First-principles data

[r²SCAN] SrVHO2 [P4/mmm]: electron effective mass = 0.77 m_0
[r²SCAN] Ti₆NbBi [Amm2]: Fermi-level DOS projected onto Ti 3d orbitals (per eV per Ti atom) = 0.97, Fermi-level DOS projected onto Nb 4d orbitals (per eV per Nb atom) = 0.78, Fermi-level DOS projected onto Bi 6s orbitals (per eV per Bi atom) = 0.016, Fermi-level DOS projected onto Bi 6p orbitals (per eV per Bi atom) = 0.11
[r²SCAN] NiVO₄ [P2/c], -0.75% uniaxial strain along [010]: maximum distance from Ni to its first-shell neighbors = 1.957 Å, mean ε_trans = 0.235 %
[r²SCAN] Zr₅AlSn₃ (0001) surface [P6₃/mcm], top layer Zr₃Sn₃, then Zr₂Al: work function = 4.06 eV
[r²SCAN] SrMnPF [P4/nmm], at 600 K: force from third-order IFCs as % of that from second-order IFCs at classical thermal displacements = 28, 4ph percentage of the scattering rate of heat-carrying modes = 12, tunnelling contribution as a percentage of thermal conductivity = 4
[HSE06+SOC] K₂LiBO₃ [C2], electrons: Seebeck coefficient (1e+18 cm⁻³ doping, 300 K) = -413 uV/K, Seebeck coefficient (1e+19 cm⁻³ doping, 300 K) = -221 uV/K, Seebeck coefficient (1e+20 cm⁻³ doping, 300 K) = -73 uV/K
[r²SCAN+rVV10] Fe₄N (111) on top of WS₂ (0001) (remark: this method failed a lab check: work of separation): work of separation per unit area = 1.28 J/m^2
[r²SCAN with HSE06 band edges] Mg₆ZrO₈ [Fm-3m], Li replacing Mg (remark: further charges may be stable; The perfect crystal gains by a distortion that a defect or a carrier set off in another calculation, so it is probably unstable at 0 K, and these numbers are for the undistorted form): charge-state transition level (1-/0) referenced to the VBM = 1.13 eV, charge-state transition level (1-/0) under the CBM = 5.08 eV
[HSE06+SOC] CdInPSe [R3m]: Seebeck coefficient α at 900 K without doping = -508 uV/K
[GGA-PBEsol] Ba2BiTaO6 [C2/m], +3% biaxial strain in the (100) plane, other dimensions held: frequency of the lowest Γ-point optical mode (negative values denote imaginary frequencies) = -75.98 cm^-1, ⟨ε_∞⟩ = 5.727, direction-averaged n(0) = 2.393
[r²SCAN] NiZn on InAs(001): energy per unit interface area = 0.98 J/m^2
[HSE06] In₂AlN₃ [Cmc2₁]: calculated E_gap = 2.06 eV
[GGA-PBEsol] tetragonal YNbO4 [I41/a]: volume = 12.1 Å³ per atom; vs lab value: YNbO4 (C2/c): volume = 12.22 Å³/atom (diffraction)
[r²SCAN+rVV10] SnGe₇Te₈ [R3m]: specific heat (300 K) = 0.240 kJ/(kg K)
[r²SCAN] NaBi₅Nb₄O₁₈ [Cm]: Nb–O nearest-neighbor distance = 1.85 Å, Bi–O nearest-neighbor distance = 2.17 Å, Na–O nearest-neighbor distance = 2.42 Å
[r²SCAN] SrSnSiO5 [C2/c]: effective hole mass along a direction 15° from the a axis = 1.1 m_0, m* of holes at 15° from the normal to (001) = 3.8 m_0, hole effective mass along the b axis = 27 m_0
[r²SCAN] NiPdSi₂ [Pmc2₁]: Fermi-level DOS projected onto Ni 3d orbitals (per eV per Ni atom) = 0.27, Fermi-level DOS projected onto Pd 4d orbitals (per eV per Pd atom) = 0.15, Fermi-level DOS projected onto Si 3p orbitals (per eV per Si atom) = 0.20
[r²SCAN+rVV10] glassy Hf₀.₈Ti₀.₂O₂ (remark: a learned potential made the glass; this method failed its lab check; its conductivities tend to be low): Allen–Feldman thermal conductivity κ_AF at T = 100 K = 0.404 W/m·K, Allen–Feldman thermal conductivity κ_AF at T = 150 K = 0.567 W/m·K, Allen–Feldman thermal conductivity κ_AF at T = 200 K = 0.693 W/m·K, Allen–Feldman thermal conductivity κ_AF at T = 250 K = 0.787 W/m·K, Allen–Feldman thermal conductivity κ_AF at T = 400 K = 0.942 W/m·K, Allen–Feldman thermal conductivity κ_AF at T = 500 K = 0.990 W/m·K
[r²SCAN] Sc₄Pd₂PtAu [R-3m]: average QTAIM atomic volume of Sc = 10.7 Å3, average QTAIM atomic volume of Pd = 23.9 Å3, average QTAIM atomic volume of Pt = 27.6 Å3, average QTAIM atomic volume of Au = 27.5 Å3
[HSE06] RbScCr₂O₈ (10-12) surface [P-3m1], top layer O, then O and CrO₂, from the bulk band edges: E_vac − E_CBM = 4.93 eV
[r²SCAN+U] Zn₂FeAl₃O₈ (01-15) surface [R-3m], top layer a half-occupied layer of Al, then 2 O: E_surf = 1.94 J/m^2
[r²SCAN] RbThReN₄ [P2₁/m]: average QTAIM charge of Rb = 0.85 e, average QTAIM charge of Th = 2.54 e, average QTAIM charge of Re = 2.19 e, average QTAIM charge of N = -1.39 e
[r²SCAN+rVV10 with HSE06 band edges] ZrNi₃ (0001)/PbSe (111) interface (remark: this method failed a lab check: a barrier's change between two metals on one substrate): E_F − E_v at the interface = 0.800 eV
[r²SCAN] MgIr₂B₂ [Fddd]: ΔH_f = -0.49 eV/atom